When rock-salt AsNp is calculated with r2SCAN+rVV10, the volume per atom is 26 A^3/atom. In experiments on it, the volume is 24.67 Å³/atom (diffraction).
When a neutral O interstitial in AgCuGa2Se4 [I-4] (32-atom cell, from the pure elements) is calculated with GGA-PBEsol, the defect formation energy is -0.5 eV.
When an ultrathin sheet of SSeW [Cm, no. 8] (1-layer-thick film) is calculated with r2SCAN+D3(BJ), the energy of cleavage is 0.4 J/m².
We ran r2SCAN+U on CsFe2O7Sb2 [P1, no. 1] and found that its magnetic moment is 0.0 μ_B/atom.